Calculated properties

With DFT-r2SCAN, we obtain for the Rh-Ga compound Rh5Ga3 (Cmmm, orthorhombic) a 44 component of the elastic stiffness tensor in Voigt notation of 91.3 GPa, a 55 component of the elastic stiffness tensor in Voigt notation of 127 GPa and a 66 component of the elastic stiffness tensor in Voigt notation of 106 GPa. Calculations on the (010) face of marcasite-type RuSb2 (top layer Sb, then Ru) with DFT-r2SCAN yield an isotropic surface stress f (tensile positive) of 0.4 N/m. Calculations on Hf6NiGa2 (P-62m) (-1% uniaxial strain along [0001]) with SOGGA yield a mean atomic volume of 18.4 A^3/atom. Calculations on BaSr5Ni2O8 (barium strontium nickel oxide) (C2, monoclinic) with DFT-HSE06 yield a calculated E_gap of 3.44 eV. With r2SCAN+U, we obtain for V4OF11 (P1, triclinic) a 45 component of the elastic stiffness tensor in Voigt notation of -0.6 GPa, a 46 component of the elastic stiffness tensor in Voigt notation of -1.0 GPa and a 56 component of the elastic stiffness tensor in Voigt notation of -5.4 GPa. Calculations on ZnCdSn2P3As (P1, triclinic) (+2% biaxial strain parallel to (001), zero out-of-plane strain) with LDA+U (remark: doubtful: the gap is so narrow that the bands may be crossed or inverted) yield a calculated E_gap of 0.09 eV. With DFT-HSE06, we obtain for V4O9 (vanadium oxide) (C2/m, monoclinic) a calculated E_gap of 2.35 eV. With DFT-HSE06, we obtain for a N-on-O antisite in Ge2ON2 (Cmc21, orthorhombic) a (0/−) level relative to the valence band maximum of 2.23 eV and a (0/−) level's depth below the conduction band minimum of 2.20 eV. With r2SCAN+U, we obtain for EuFeTeO6 (P-31c) (at 600 K) a 100 × F_cubic/F_harmonic at classical thermal displacements of 21, a 4ph percentage of the scattering rate of heat-carrying modes of 7 and a percentage of κ_lat carried by phonon coherences of 15. With DFT-HSE06, we obtain for Zn3Sb2 (zinc antimonide) (C2/m, monoclinic) a calculated E_gap of 0.00 eV. With r2SCAN+U shifted to the HSE06 gap, we obtain for Co10Ge3O16 (R-3m, rhombohedral) a RI (long-wavelength limit) of 2.03, a high-frequency dielectric constant ε∞ of 4.14, an optical constant n at 589 nm of 2.09, a long-wavelength birefringence of 0.012, an optical birefringence at 589 nm of 0.015 and a reciprocal dispersive power of 27. Calculations on Mn2VF6 (P42/mnm) with DFT-HSE06 yield a largest magnitude of the magnetisation integrated over one Mn-centred atomic sphere of 4.27 μB and a largest magnitude of the magnetisation integrated over one V-centred atomic sphere of 2.29 μB. With DFT-r2SCAN, we obtain for hexagonal LiZnSb (P63mc) (at 300 K) a 100 × F_cubic/F_harmonic at classical thermal displacements of 25, a 4ph percentage of the scattering rate of heat-carrying modes of 18 and a percentage of κ_lat carried by phonon coherences of 9. Calculations on the (100) face of Zn6S5Te (C2, monoclinic) (17.4 Å thin film) with DFT-HSE06 yield a surface EA of 3.41 eV. With r2SCAN+rVV10, we obtain for TaB2(10-11) deposited on cubic ZnS(110) a shortest nearest-neighbor distance across the interface of 1.91 Å and an interface dipole barrier of -0.0631 eV. Calculations on PuCo2Si2 (plutonium cobalt silicide) (Fmmm, orthorhombic) with DFT-PBEsol yield a density of states within about 0.4 eV of the Fermi energy of 1.718 states/eV per atom and a max. atomic spin moment ms of 4.626 μB. Calculations on the Fe-Pd-Cu compound FePdCu (P21/m, monoclinic) with DFT-r2SCAN yield a (ρλ)_max (worst transport axis) of 13.9 ×10⁻¹⁶ Ω m² and a current spin polarization of 72 %. With DFT-r2SCAN, we obtain for VMn2B4 (vanadium manganese boride) (Immm, orthorhombic) a magnitude of e²qQ/h at the Mn site of 7.42 MHz and a highest NQR transition frequency for Mn of 2.11 MHz. Calculations on the Rh-Sn compound Rh2Sn (Pnma, orthorhombic) with PET-MAD-S 1.6 (machine-learned potential) yield a mean atomic volume of 15.7 A^3/atom. As measured, it has a volume of 15.94 Å³/atom (diffraction). With r2SCAN-L, we obtain for Cs2RbRhO6 (cesium rubidium rhodium oxide) (Fm-3m, cubic) (biaxially strained by +2% in the (001) plane) (remark: doubtful: the average over energy may be far from the value at the Fermi level itself, and can even change the other way) a density of states within about 0.2 eV of the Fermi energy of 1.527 states/eV per atom. With DFT-r2SCAN, we obtain for Ba2Au7Bi (P-4m2) an interband ε2 averaged over 800–2500 nm of 35. With DFT-r2SCAN, we obtain for the Mg-Pd-Pt compound Mg4Pd5Pt4 (I4/m, tetragonal) a shortest Mg–Pd bond length of 2.67 Å and a shortest Pd–Pt bond length of 2.73 Å. With r2SCAN+rVV10, we obtain for Ba5Bi2O2 (barium bismuth oxide) (C2/m, monoclinic) a hole effective mass at 5° from the c axis of 0.72 m₀, a hole effective mass at 5° from the a* axis of 4.8 m₀ and a hole effective mass along b of 5.8 m₀. Calculations on Ni4Pt2O9 (nickel platinum oxide) (P-3c1, trigonal) with r2SCAN+U yield a Fermi-level DOS including spin-orbit effects of 0.24 per eV per atom.